DFT results

1. NZP-type BaZr₄P₆O₂₄: DFT-r2SCAN mean Bader effective charge Q_B of Ba 1.72 e, mean Bader effective charge Q_B of Zr 2.82 e, mean Bader effective charge Q_B of P 3.91 e, mean Bader effective charge Q_B of O -1.52 e
2. tetragonal NiFeS₂ (nickel iron sulfide) (P4̄m2): rVV10 atomic volume 16.9 A^3/atom
3. orthorhombic Ta₂CrO₅N (Cmmm): r2SCAN+U zz component of the N electric-field-gradient tensor in its principal axis system -2.30 ×10²¹ V/m², quadrupole asymmetry parameter for nitrogen 0.46, modulus of the nitrogen nuclear quadrupole coupling e²Qq/h 1.14 MHz, highest NQR transition frequency for N 0.982 MHz
4. orthorhombic intermetallic HfRu₆Ga₅ (Cmmm): DFT-r2SCAN number of 5d electrons per hafnium atom in filled states 2.8, normalized first moment of the occupied Hf 5d projected density of states about E_F -2.89 eV, number of 4d electrons per ruthenium atom in filled states 7.4, normalized first moment of the occupied Ru 4d projected density of states about E_F -2.10 eV, number of 4s electrons per gallium atom in filled states 1.0, normalized first moment of the occupied Ga 4s projected density of states about E_F -7.34 eV
5. Pm-3m NiAl(110) on P21/m Bi2In4S9(001): r2SCAN+rVV10 with HSE06 band edges (remark: this method failed a lab check: a barrier's change between two metals on one substrate) hole injection barrier 1.88 eV
6. tetragonal intermetallic Hf₅CoRh₄ (P4/mmm): DFT-r2SCAN maximum integrated spin magnetization within an atomic sphere 1.66 μ_B
7. tetragonal Pd₅BiAs (palladium bismuth arsenide) (P4/mmm): DFT-r2SCAN 450 nm reflectance 51 %, 550 nm reflectance 58 %, 633 nm reflectance 59 %, 650 nm reflectance 59 %
8. CuPt-ordered Ga2AsP (R3m): DFT-r2SCAN lattice vibrational free energy at 50 K 40 meV/atom, lattice vibrational free energy at 100 K 37 meV/atom, lattice vibrational free energy at 200 K 21 meV/atom, lattice vibrational free energy at 298 K -4 meV/atom, lattice vibrational free energy at 600 K -123 meV/atom, lattice vibrational free energy at 1000 K -339 meV/atom
9. orthorhombic Cs₂ZrSe₃ (cesium zirconium selenide) (Cmcm): r2SCAN+rVV10 energy above the convex hull 0.0 meV/atom, crystal binding energy relative to isolated atoms 4.25 eV per atom, crystallographic density D_x 4.47 g/cm3
10. pyrochlore Sn₂La₂O₇: DFT-r2SCAN (remark: without LO-TO splitting) highest optical phonon frequency at Γ 686 cm⁻¹
11. orthorhombic Ti₃Nb₃Si₄ (titanium niobium silicide) (Amm2): DFT-r2SCAN second-order elastic constant C11 291 GPa, second-order elastic constant C12 116 GPa, second-order elastic constant C13 112 GPa, second-order elastic constant C22 354 GPa, second-order elastic constant C23 98.9 GPa, second-order elastic constant C33 342 GPa
12. monoclinic Na₃Zn₂RuO₆ (sodium zinc ruthenium oxide) (C2/m): DFT-r2SCAN enthalpy of formation -1.59 eV per atom
13. tetragonal Pb₃ZnSe₄ (lead zinc selenide) (I4̄2m): DFT-PBEsol (remark: without LO-TO splitting) highest optical phonon frequency at Γ 171 cm⁻¹
14. tetragonal RbMgAs (rubidium magnesium arsenide) (P4/nmm): CAM-B3LYP calculated VBM–CBM gap 4.30 eV
15. Zr2Zn16Al (R3m): DFT-r2SCAN 450 nm reflectance 57 %, 550 nm reflectance 56 %, 633 nm reflectance 57 %, 650 nm reflectance 57 %
16. bcc Sb: DFT-PBEsol atomic volume 25.7 A^3/atom [measured: Sb (R-3m): volume 29.99 Å³/atom (78 K, diffraction)]